Simulation summary

Within r2SCAN meta-GGA, cubic La4CuGa12 (space group Im-3m) is found to have a B_0 of 71 GPa.
Within HSE06 hybrid DFT, rhombohedral LiIrSe2 (space group R-3m) is found to have a B_0 of 63 GPa.
Sn(PO4)F (space group Pnma) was studied in r2SCAN meta-GGA, where its B_0 equals 66 GPa.
monoclinic La3Cu4In2 (space group C2/m) was studied in r2SCAN meta-GGA, where its B_0 equals 66 GPa.
tetragonal CuAgCdSnS4 (space group I-4) was studied in DFT (PBEsol), where its B_0 equals 68 GPa.
Within r2SCAN meta-GGA, monoclinic MnCoB2 (space group P21/m) is found to have a B_0 of 261 GPa.
Within r2SCAN meta-GGA, MAX-phase Ti3AuC2 is found to have a B_0 of 189 GPa.
Within r²SCAN+U, CsCo3O6 (space group C2/m) is found to have a B_0 of 70 GPa.
Within r²SCAN+rVV10, rhombohedral KAc3GeTe3 (space group R3m) is found to have a B_0 of 35 GPa.
hexagonal HfMn6Ge6 (space group P6/mmm) was studied in r2SCAN meta-GGA, where its B_0 equals 147 GPa.
Within DFT (PBEsol), monoclinic Au8MnCu3 (space group C2/m) is found to have a B_0 of 165 GPa.
monoclinic C7H17Br2MnNO4 (space group P21) was studied in r²SCAN+rVV10, where its B_0 equals 15 GPa.
Within PBE+D3, dwornikite (NiSO4·H2O) (remark: D3 may have made this false) is found to have a B_0 of 66 GPa. When NiSO4·H2O (C2/c) is measured, the bulk modulus is 60 GPa (monoclinic kieserite type (alpha), high-pressure crystallography).
Within B3LYP, perovskite NaOsO3 is found to have a B_0 of 163 GPa. Experiment gives NaOsO3 (Pnma) a bulk modulus of 152 GPa (orthorhombic perovskite, synchrotron XRD compression to 41 GPa).
orthorhombic Ba3AuIn (space group Pnma) was studied in r2SCAN meta-GGA, where its B_0 equals 21 GPa.
Within PET-MAD-S 1.6 (machine-learned potential), tetragonal Y3Au2Al (space group P4/mmm) is found to have a B_0 of 77 GPa.
Within r²SCAN+rVV10, Ba3MgSn3 (space group C2/m) is found to have a B_0 of 33 GPa.
Within r2SCAN meta-GGA, orthorhombic La2CoNi2 (space group Immm) is found to have a B_0 of 71 GPa.
tetragonal ScTi2Ni3 (space group P4/mmm) was studied in r2SCAN meta-GGA, where its B_0 equals 145 GPa.
Within PET-MAD-S 1.6 (machine-learned potential), monoclinic In8Bi2AsP3 (space group Pm) is found to have a B_0 of 50 GPa.
Cu2GaS3 (space group Cc) was studied in r2SCAN meta-GGA, where its B_0 equals 86 GPa.
Within r2SCAN meta-GGA, rhombohedral SmYS2 (space group R-3m) is found to have a B_0 of 99 GPa.
Ga3Al5O12 (space group R3c) was studied in r2SCAN meta-GGA, where its B_0 equals 248 GPa.
monoclinic FeNi3 (space group C2/m) was studied in r2SCAN meta-GGA, where its B_0 equals 204 GPa.
rhombohedral MgCd3Zn3S7 (space group R3m) was studied in DFT (PBEsol), where its B_0 equals 66 GPa.
Within r2SCAN meta-GGA, cubic Zr6In2S (space group Fm-3m) is found to have a B_0 of 105 GPa.
Within r2SCAN meta-GGA, Y6Te5S (space group C2/m) is found to have a B_0 of 62 GPa.
pyrochlore Lu2Sn2O7 was studied in r2SCAN meta-GGA, where its B_0 equals 192 GPa.
Within r2SCAN meta-GGA, tetragonal BaFe2As2 (space group I4/mmm) is found to have a B_0 of 60 GPa. As measured, it has a bulk modulus of 65.7 GPa (tetragonal ThCr2Si2-type, 300 K, high-pressure synchrotron powder XRD).
Within r2SCAN meta-GGA, tetragonal ThOs2Ge2 (space group I4/mmm) is found to have a B_0 of 178 GPa.
cubic TaMn4Rh (space group F-43m) was studied in PET-OMat-S (machine-learned potential), where its B_0 equals 233 GPa.
Th3P4-type La3S4 was studied in r2SCAN meta-GGA, where its B_0 equals 79 GPa. In the lab, it shows a bulk modulus of 71.3 GPa (experimental value quoted in Table 1).